Compound; Space group; Case; Method; Remark; Result; experiment
Ti5TaRu6; Immm, orthorhombic; -; r2SCAN; -; "interband contribution to ε_2 at 0.5 eV 23; interband contribution to ε_2 at 0.75 eV 29; interband contribution to ε_2 at 1 eV 21; interband contribution to ε_2 at 1.25 eV 17; interband contribution to ε_2 at 1.5 eV 19; interband contribution to ε_2 at 2 eV 34"; -
Sc2GaVO6; R3; -; r2SCAN+U; -; Θ_CW -11 K; -
tetragonal SnO; P4/nmm, tetragonal; Zn hopping between interstitial positions, neutral charge state; HSE06; -; migration energy in the (0 0 1) plane 0.30 eV; -
Fe6SnSi; P4/mmm, tetragonal; -; r2SCAN; -; net magnetization 1.89 μ_B/atom; -
V2O2(CN2); P-3m1, trigonal; for T = 600 K; r2SCAN; -; "third-order force as a percentage of the second-order force for classical thermal displacements 21; 4ph percentage of the scattering rate of heat-carrying modes 22; percentage of κ_lat carried by phonon coherences 10"; -
Ba3Lu2O6; I4/mmm, tetragonal; -; HSE06+BSE; doubtful; "lowest direct exciton binding energy 0.672 eV; index of refraction at 589 nm (excitons included) 2.006"; -
Y2Ni4InGa3; P-4m2; -; r2SCAN; -; net magnetization 0.00 μ_B/atom; -
Ti4TaCo3; P4/mmm; +1.6% uniaxial strain along [110]; r2SCAN+rVV10; -; "density of states within about 0.2 eV of the Fermi energy 0.948 states/eV per atom; energy relative to the unstrained structure 1.576 meV/atom; σ_uniaxial (tensile > 0) 2.517 GPa"; -
FrRh5S8; C2/m, monoclinic; -; r2SCAN; -; "E_above_hull 0.0 meV/atom; density 6.12 g/cm³; formation energy per atom including spin-orbit coupling -0.693 eV per atom"; -
Zr2Fe3Ga; P63/mmc, hexagonal; -; r2SCAN; metallic, and in good metals electrons carry most of the heat; "K/G 1.76; longitudinal sound velocity v_L 5.54 km/s; shear-wave speed c_s 3.15 km/s; average sound velocity 3.50 km/s; θ_Debye 421 K; theoretical minimum κ_L 1.1 W m⁻¹ K⁻¹"; -
CuAlTe2; Pm; sheet, 1 layer; HISS; -; VBM depth below vacuum 5.35 eV; -
1L-GaSe/1L-GaGeTe; -; -; r2SCAN+rVV10; -; "interlayer binding energy 12.19 meV/Å^2; interlayer spacing 3.731 angstrom; interlayer dipole step -0.016 eV"; -
tetragonal double perovskite Sr2GaSbO6; -; F-on-O substitution (F_O), crystallographic site 4e, x/a = 0, y/b = 0, z/c = 0.25; r2SCAN with HSE06 band edges; -; "charge-state transition level (0/1+) referenced to the VBM 3.22 eV; charge-state transition level (0/1+) under the CBM 0.01 eV"; -
K2Y2TeS6; C2/m; -; r2SCAN+rVV10; -; "principal component of the electric field gradient at the tellurium site -5.31 ×10²¹ V/m²; asymmetry parameter η of the Te EFG tensor 0.45"; -
LaGdO2Br2; P4mm, tetragonal; -; r2SCAN+rVV10 shifted to the HSE06 gap; -; "direct-transition absorption onset at α = 1 × 10⁴ cm⁻¹ 5.47 eV; calculated energy difference ΔE (absorption onset minus band gap) 0.10 eV; direct-transition absorption onset at α = 10 × 10⁴ cm⁻¹ 5.79 eV; α at 589 nm (direct transitions only) 0.00 per μm; theoretical maximum power conversion efficiency of a 0.5 μm thick solar cell from direct absorption 0.0 %"; -
CsUS3; Pm-3m, cubic; -; r2SCAN+rVV10; -; conduction-band effective mass 3.70 m0; -
Sc8PtAl2; Immm, orthorhombic; -; r2SCAN; -; "mean Sc Bader volume 14.9 Å3; mean Pt Bader volume 40.4 Å3; mean Al Bader volume 39.1 Å3"; -
Ti2Nb3Mo4; P-3m1, trigonal; (11-21) slab; r2SCAN+rVV10; -; surface formation energy 2.96 J/m²; -
NiWxMo1−xO4 (x = 0.625); P2/c, monoclinic; random solid solution; r2SCAN+U; -; average volume per atom 10.7 Å³ per atom; -
Cd2SnS2Se; P3m1; -; PBEsol; -; "elastic constant C44 34.07 GPa; Voigt-Reuss-Hill Poisson ratio ν_VRH 0.324; aggregate compressional wave velocity V_P 4.228 km/s; S-wave velocity of the polycrystalline material 2.157 km/s; Debye characteristic temperature from elastic data 257.7 K"; -
SrCaAuSi3; Fmmm, orthorhombic; -; r2SCAN; -; average volume per atom 22.4 Å³ per atom; -
bct In; -; +1% strain applied along the [001] axis; r2SCAN; -; "density of states within about 0.2 eV of the Fermi energy 0.403 states/eV per atom; ⟨v_F⟩ 16.29 10⁵ m/s; ħω_p (directional average) 10.65 eV; ħω_p,ab 10.47 eV; free-carrier plasma energy in the c direction 10.99 eV; directionally averaged resistivity–mean free path product 7.432 10⁻¹⁶ Ω m²"; unstrained In (I4/mmm): plasma energy = 10.9 eV (unrestricted Drude plus two-Lorentz fit)
chalcopyrite Ga2AsP; I-42d; As 3d core level, reference: arsenic, in space group 166; r2SCAN; -; "electron binding energy with the valence band edge E_v taken as zero 40.36 eV; core-level shift -1.34 eV; initial-state core-level shift -1.68 eV; screening contribution to ΔE_B 0.34 eV"; -
alpha-quartz SiO2; -; -; r2SCAN; -; specific heat capacity at 300 K 0.739 J/g·K; -
fcc Cu(100) on a rhombohedral Al6Ge5(11-20) substrate; -; -; r2SCAN+rVV10; -; "d_min (film–substrate) 2.39 angstrom; dipole potential step across the interface 0.0176 eV"; -
Cu2OSe; Cmcm; -; r2SCAN; -; "Drude plasma frequency 3.50 eV; √⟨v_F²⟩ 3.87 ×10⁵ m/s; resistivity–mean free path product (ρλ) 16.5 ×10⁻¹⁶ Ω m²; lowest plasma frequency ω_p 2.46 eV; highest plasma frequency ω_p in any direction 4.27 eV; electrical resistivity times electron mean free path (ρ·λ) for transport along the best axis 11.7 ×10⁻¹⁶ Ω m²"; -
fergusonite YNbO4; C2/c, monoclinic; free holes; HSE06+SOC; -; "largest ratio of power factor to scattering time at 300 K 9.5 ×10¹⁰ W/(m K² s); largest ratio of power factor to scattering time at 600 K 24 ×10¹⁰ W/(m K² s); largest ratio of power factor to scattering time at 900 K 32 ×10¹⁰ W/(m K² s)"; -
octafluoronaphthalene (C10F8); -; -; DSH; -; calculated minimum direct band gap 5.969 eV; -
TiSi2O6; C2/c, monoclinic; vacant Ti site (Va_Ti); HSE06; -; "charge-state transition level (1+/2+) referenced to the VBM 0.40 eV; charge-state transition level (1+/2+) under the CBM 4.81 eV; charge-state transition level (2−/1−) referenced to the VBM 3.74 eV; charge-state transition level (2−/1−) under the CBM 1.48 eV; charge-state transition level (4−/2−) referenced to the VBM 3.95 eV; charge-state transition level (4−/2−) under the CBM 1.26 eV"; -
C8H16CaO9P2; C2/c; -; r2SCAN+rVV10; -; conduction-band effective mass 2.00 m0; -
In2AlSbSe6; C2/c; -; r2SCAN+rVV10; -; ΔE_f -0.58 eV per atom; -
C6H8Mn3O10P2; P21/c, monoclinic; -; r2SCAN+rVV10; -; "effective valence band density of states (300 K) 3.6e+20 cm⁻³; spacing between the uppermost valence band and the next one of like spin 0.00 eV; energy separation between the spin-up and spin-down valence-band maxima 0.75 eV"; -